{"formula": "Nb₂F₅", "sg": "Im-3m, #229", "xc": "r2SCAN", "Pugh ratio (K/G)": 2.08, "longitudinal sound velocity [km s⁻¹]": 4.92, "shear wave velocity [km s⁻¹]": 2.67, "Debye-averaged speed of sound [km s⁻¹]": 2.97, "θ_D [K]": 375, "κ_ph,min [W m⁻¹ K⁻¹]": 1.0}
{"formula": "PtAu₂Zn₇", "sg": "P3m1, #156", "xc": "r2SCAN", "remark": "metallic, and in good metals electrons carry most of the heat", "Pugh ratio (K/G)": 8.62, "longitudinal sound velocity [km s⁻¹]": 3.45, "shear wave velocity [km s⁻¹]": 1.09, "Debye-averaged speed of sound [km s⁻¹]": 1.24, "θ_D [K]": 145, "κ_ph,min [W m⁻¹ K⁻¹]": 0.48}
{"formula": "LiO₂", "sg": "P2₁/c, #14", "xc": "r2SCAN", "Pugh ratio (K/G)": 2.08, "longitudinal sound velocity [km s⁻¹]": 5.36, "shear wave velocity [km s⁻¹]": 2.90, "Debye-averaged speed of sound [km s⁻¹]": 3.24, "θ_D [K]": 441, "κ_ph,min [W m⁻¹ K⁻¹]": 1.3}
{"formula": "FeSn₂", "sg": "C2/m, #12", "xc": "r2SCAN", "remark": "metallic, and in good metals electrons carry most of the heat", "Pugh ratio (K/G)": 2.40, "longitudinal sound velocity [km s⁻¹]": 3.44, "shear wave velocity [km s⁻¹]": 1.78, "Debye-averaged speed of sound [km s⁻¹]": 2.00, "θ_D [K]": 214, "κ_ph,min [W m⁻¹ K⁻¹]": 0.51}
{"formula": "IrPSe", "sg": "Pca2₁, #29", "xc": "r2SCAN", "Pugh ratio (K/G)": 1.50, "longitudinal sound velocity [km s⁻¹]": 5.84, "shear wave velocity [km s⁻¹]": 3.47, "Debye-averaged speed of sound [km s⁻¹]": 3.85, "θ_D [K]": 449, "κ_ph,min [W m⁻¹ K⁻¹]": 1.1}
{"formula": "HfTaCAs", "sg": "P-6m2, #187", "xc": "r2SCAN", "remark": "metallic, and in good metals electrons carry most of the heat", "Pugh ratio (K/G)": 1.50, "longitudinal sound velocity [km s⁻¹]": 5.64, "shear wave velocity [km s⁻¹]": 3.35, "Debye-averaged speed of sound [km s⁻¹]": 3.71, "θ_D [K]": 450, "κ_ph,min [W m⁻¹ K⁻¹]": 1.1}
{"formula": "Ag2BiCuF8", "sg": "P-1", "xc": "r2SCAN", "remark": "metallic, and in good metals electrons carry most of the heat", "Pugh ratio (K/G)": 3.44, "longitudinal sound velocity [km s⁻¹]": 3.91, "shear wave velocity [km s⁻¹]": 1.79, "Debye-averaged speed of sound [km s⁻¹]": 2.02, "θ_D [K]": 249, "κ_ph,min [W m⁻¹ K⁻¹]": 0.72}
{"formula": "LaGeI", "sg": "P-3m1", "xc": "r2SCAN+rVV10", "remark": "metallic, and in good metals electrons carry most of the heat", "Pugh ratio (K/G)": 2.48, "longitudinal sound velocity [km s⁻¹]": 2.73, "shear wave velocity [km s⁻¹]": 1.40, "Debye-averaged speed of sound [km s⁻¹]": 1.57, "θ_D [K]": 146, "κ_ph,min [W m⁻¹ K⁻¹]": 0.30}
{"formula": "VSiSb", "sg": "P4/nmm, #129", "xc": "r2SCAN", "remark": "metallic, and in good metals electrons carry most of the heat", "Pugh ratio (K/G)": 1.20, "longitudinal sound velocity [km s⁻¹]": 6.53, "shear wave velocity [km s⁻¹]": 4.10, "Debye-averaged speed of sound [km s⁻¹]": 4.51, "θ_D [K]": 530, "κ_ph,min [W m⁻¹ K⁻¹]": 1.3}
{"formula": "Ag₂SO₄", "sg": "I-42m, #121", "xc": "r2SCAN", "Pugh ratio (K/G)": 4.41, "longitudinal sound velocity [km s⁻¹]": 3.58, "shear wave velocity [km s⁻¹]": 1.49, "Debye-averaged speed of sound [km s⁻¹]": 1.69, "θ_D [K]": 204, "κ_ph,min [W m⁻¹ K⁻¹]": 0.60}
{"formula": "C₁₂H₁₈MnO₁₄S₂", "sg": "P-1, #2", "xc": "r2SCAN+U+rVV10", "Pugh ratio (K/G)": 2.27, "longitudinal sound velocity [km s⁻¹]": 4.27, "shear wave velocity [km s⁻¹]": 2.25, "Debye-averaged speed of sound [km s⁻¹]": 2.51, "θ_D [K]": 352, "κ_ph,min [W m⁻¹ K⁻¹]": 1.1}
{"formula": "Mg2Pd2Ga", "sg": "Immm", "xc": "r2SCAN", "remark": "metallic, and in good metals electrons carry most of the heat", "Pugh ratio (K/G)": 2.96, "longitudinal sound velocity [km s⁻¹]": 4.60, "shear wave velocity [km s⁻¹]": 2.22, "Debye-averaged speed of sound [km s⁻¹]": 2.49, "θ_D [K]": 287, "κ_ph,min [W m⁻¹ K⁻¹]": 0.75}
{"formula": "orthorhombic BaCl₂", "sg": "Pnma, #62", "xc": "r2SCAN+rVV10", "Pugh ratio (K/G)": 2.48, "longitudinal sound velocity [km s⁻¹]": 3.75, "shear wave velocity [km s⁻¹]": 1.92, "Debye-averaged speed of sound [km s⁻¹]": 2.15, "θ_D [K]": 209, "κ_ph,min [W m⁻¹ K⁻¹]": 0.45}
{"formula": "Ba2AuGa2", "sg": "C2/c", "xc": "r2SCAN", "remark": "metallic, and in good metals electrons carry most of the heat", "Pugh ratio (K/G)": 2.25, "longitudinal sound velocity [km s⁻¹]": 3.02, "shear wave velocity [km s⁻¹]": 1.60, "Debye-averaged speed of sound [km s⁻¹]": 1.79, "θ_D [K]": 173, "κ_ph,min [W m⁻¹ K⁻¹]": 0.37}
{"formula": "YSc₂S₄", "sg": "Cmcm, #63", "xc": "r2SCAN", "remark": "metallic, and in good metals electrons carry most of the heat", "Pugh ratio (K/G)": 1.86, "longitudinal sound velocity [km s⁻¹]": 6.51, "shear wave velocity [km s⁻¹]": 3.64, "Debye-averaged speed of sound [km s⁻¹]": 4.06, "θ_D [K]": 443, "κ_ph,min [W m⁻¹ K⁻¹]": 1.0}
{"formula": "K₂Nd(NO₃)₅·2H₂O", "sg": "Fdd2, #43", "xc": "r2SCAN", "Pugh ratio (K/G)": 2.31, "longitudinal sound velocity [km s⁻¹]": 3.74, "shear wave velocity [km s⁻¹]": 1.96, "Debye-averaged speed of sound [km s⁻¹]": 2.19, "θ_D [K]": 281, "κ_ph,min [W m⁻¹ K⁻¹]": 0.79}
{"formula": "MgW₄Ir₅", "sg": "P4/mmm, #123", "xc": "r2SCAN", "remark": "metallic, and in good metals electrons carry most of the heat", "Pugh ratio (K/G)": 1.70, "longitudinal sound velocity [km s⁻¹]": 5.16, "shear wave velocity [km s⁻¹]": 2.97, "Debye-averaged speed of sound [km s⁻¹]": 3.29, "θ_D [K]": 398, "κ_ph,min [W m⁻¹ K⁻¹]": 1.0}
{"formula": "Sr₂Pd₃Zn₆", "sg": "P-62m, #189", "xc": "r2SCAN", "remark": "metallic, and in good metals electrons carry most of the heat", "Pugh ratio (K/G)": 2.95, "longitudinal sound velocity [km s⁻¹]": 3.64, "shear wave velocity [km s⁻¹]": 1.76, "Debye-averaged speed of sound [km s⁻¹]": 1.97, "θ_D [K]": 218, "κ_ph,min [W m⁻¹ K⁻¹]": 0.55}
{"formula": "C₁₆H₂₆B₂N₂O₈", "sg": "P1, #1", "xc": "r2SCAN+rVV10", "Pugh ratio (K/G)": 2.07, "longitudinal sound velocity [km s⁻¹]": 4.31, "shear wave velocity [km s⁻¹]": 2.34, "Debye-averaged speed of sound [km s⁻¹]": 2.61, "θ_D [K]": 384, "κ_ph,min [W m⁻¹ K⁻¹]": 1.2}
{"formula": "KAuCl₄", "sg": "P2₁/c, #14", "xc": "r2SCAN+rVV10", "Pugh ratio (K/G)": 2.46, "longitudinal sound velocity [km s⁻¹]": 2.53, "shear wave velocity [km s⁻¹]": 1.30, "Debye-averaged speed of sound [km s⁻¹]": 1.45, "θ_D [K]": 144, "κ_ph,min [W m⁻¹ K⁻¹]": 0.32}
{"formula": "La₄Ni₃Rh", "sg": "Pmm2, #25", "xc": "r2SCAN", "remark": "metallic, and in good metals electrons carry most of the heat", "Pugh ratio (K/G)": 4.41, "longitudinal sound velocity [km s⁻¹]": 3.24, "shear wave velocity [km s⁻¹]": 1.35, "Debye-averaged speed of sound [km s⁻¹]": 1.53, "θ_D [K]": 160, "κ_ph,min [W m⁻¹ K⁻¹]": 0.41}
{"formula": "HfCoRhAl", "sg": "F-43m, #216", "xc": "r2SCAN", "remark": "metallic, and in good metals electrons carry most of the heat", "Pugh ratio (K/G)": 2.03, "longitudinal sound velocity [km s⁻¹]": 5.39, "shear wave velocity [km s⁻¹]": 2.94, "Debye-averaged speed of sound [km s⁻¹]": 3.28, "θ_D [K]": 399, "κ_ph,min [W m⁻¹ K⁻¹]": 1.0}
{"formula": "Hf₂Ni₄ZnGa", "sg": "P-3m1, #164", "xc": "r2SCAN", "remark": "metallic, and in good metals electrons carry most of the heat", "Pugh ratio (K/G)": 2.68, "longitudinal sound velocity [km s⁻¹]": 4.88, "shear wave velocity [km s⁻¹]": 2.43, "Debye-averaged speed of sound [km s⁻¹]": 2.73, "θ_D [K]": 337, "κ_ph,min [W m⁻¹ K⁻¹]": 0.93}
{"formula": "TlCeP2S6", "sg": "P21/c", "xc": "r2SCAN", "Pugh ratio (K/G)": 2.29, "longitudinal sound velocity [km s⁻¹]": 3.24, "shear wave velocity [km s⁻¹]": 1.70, "Debye-averaged speed of sound [km s⁻¹]": 1.90, "θ_D [K]": 195, "κ_ph,min [W m⁻¹ K⁻¹]": 0.44}
{"formula": "CoAl2", "sg": "Fd-3m", "xc": "r2SCAN", "remark": "metallic, and in good metals electrons carry most of the heat", "Pugh ratio (K/G)": 1.73, "longitudinal sound velocity [km s⁻¹]": 7.29, "shear wave velocity [km s⁻¹]": 4.17, "Debye-averaged speed of sound [km s⁻¹]": 4.63, "θ_D [K]": 585, "κ_ph,min [W m⁻¹ K⁻¹]": 1.6}
{"formula": "Sr2YCu2NbO8", "sg": "P4/mmm", "xc": "r2SCAN", "Pugh ratio (K/G)": 1.92, "longitudinal sound velocity [km s⁻¹]": 6.61, "shear wave velocity [km s⁻¹]": 3.67, "Debye-averaged speed of sound [km s⁻¹]": 4.08, "θ_D [K]": 524, "κ_ph,min [W m⁻¹ K⁻¹]": 1.4}
{"formula": "Y₂Pd₄AlSi₃", "sg": "P-4m2, #115", "xc": "r2SCAN", "remark": "metallic, and in good metals electrons carry most of the heat", "Pugh ratio (K/G)": 2.73, "longitudinal sound velocity [km s⁻¹]": 5.47, "shear wave velocity [km s⁻¹]": 2.71, "Debye-averaged speed of sound [km s⁻¹]": 3.05, "θ_D [K]": 351, "κ_ph,min [W m⁻¹ K⁻¹]": 0.91}
{"formula": "La₃YAs₄", "sg": "Cmmm, #65", "xc": "r2SCAN+rVV10", "Pugh ratio (K/G)": 1.57, "longitudinal sound velocity [km s⁻¹]": 4.81, "shear wave velocity [km s⁻¹]": 2.82, "Debye-averaged speed of sound [km s⁻¹]": 3.13, "θ_D [K]": 306, "κ_ph,min [W m⁻¹ K⁻¹]": 0.63}
{"formula": "TiV₃Mo₄", "sg": "P4/mmm, #123", "xc": "r2SCAN", "remark": "metallic, and in good metals electrons carry most of the heat", "Pugh ratio (K/G)": 5.86, "longitudinal sound velocity [km s⁻¹]": 5.69, "shear wave velocity [km s⁻¹]": 2.12, "Debye-averaged speed of sound [km s⁻¹]": 2.41, "θ_D [K]": 293, "κ_ph,min [W m⁻¹ K⁻¹]": 0.93}
{"formula": "CaZnAsF", "sg": "P4/nmm, #129", "xc": "r2SCAN", "Pugh ratio (K/G)": 1.92, "longitudinal sound velocity [km s⁻¹]": 4.84, "shear wave velocity [km s⁻¹]": 2.68, "Debye-averaged speed of sound [km s⁻¹]": 2.99, "θ_D [K]": 344, "κ_ph,min [W m⁻¹ K⁻¹]": 0.85}
{"formula": "YSc₂Sn", "sg": "Cmcm, #63", "xc": "r2SCAN", "remark": "metallic, and in good metals electrons carry most of the heat", "Pugh ratio (K/G)": 1.55, "longitudinal sound velocity [km s⁻¹]": 5.08, "shear wave velocity [km s⁻¹]": 2.99, "Debye-averaged speed of sound [km s⁻¹]": 3.32, "θ_D [K]": 332, "κ_ph,min [W m⁻¹ K⁻¹]": 0.70}
{"formula": "NiPS3", "sg": "C2/m", "xc": "r2SCAN+rVV10", "Pugh ratio (K/G)": 1.57, "longitudinal sound velocity [km s⁻¹]": 4.73, "shear wave velocity [km s⁻¹]": 2.78, "Debye-averaged speed of sound [km s⁻¹]": 3.08, "θ_D [K]": 347, "κ_ph,min [W m⁻¹ K⁻¹]": 0.82, "measured": "Debye temperature = 210 K (layered van der Waals honeycomb, single crystal, calorimetric, specific heat)"}